DFT results

Experimentally, LiIO3 (P63) has a refractive index of 1.883 (hexagonal, at 633 nm) and a size of the birefringence of 0.1406 (α, single crystal, at 1060 nm). r2SCAN with independent particles and r2SCAN's gap, at 589 nm predicts that hexagonal LiIO3 (geometry optimized with r2SCAN) has a refractive index of 2.06 and a birefringence of 0.264.
When Na2WO4 (Fd-3m) is measured, the refractive index is 1.679 (powder, at 589 nm, grain immersion). HSE06+D3 gives Na2WO4 (Fd-3m) (remark: of the electrons alone, at long wavelengths) a refractive index of 1.64 and a birefringence of 0.000.
As measured, CaCO3 (Pnma) has a refractive index of 1.632 (aragonite, at 589 nm, mean of principal indices) and a size of the birefringence of 0.155 (aragonite, at 589 nm). r2SCANh predicts that aragonite (CaCO3) (remark: of the electrons alone, at long wavelengths) has a refractive index of 1.64 and a birefringence of 0.150.
r2SCAN with independent particles and HSE06's gap, at long wavelengths predicts that tetragonal CuN3 (copper nitride) (I41/a) (geometry optimized with r2SCAN) has a refractive index of 2.34 and a birefringence of 1.06.